Calculated properties

When the (111) surface of CrPS4 (C2/m) (ending in S over S and Cr, from the bulk band edges) is calculated with r2SCAN+rVV10, the VBM depth below vacuum is 5.95 eV. When U2Ni2Sn (P4/mbm) is calculated with r²SCAN, the calculated E_gap with SO coupling is 0.00 eV. Measurements on U2Ni2Sn (P4/mbm) find a band gap of 0 eV (a metal, no gap).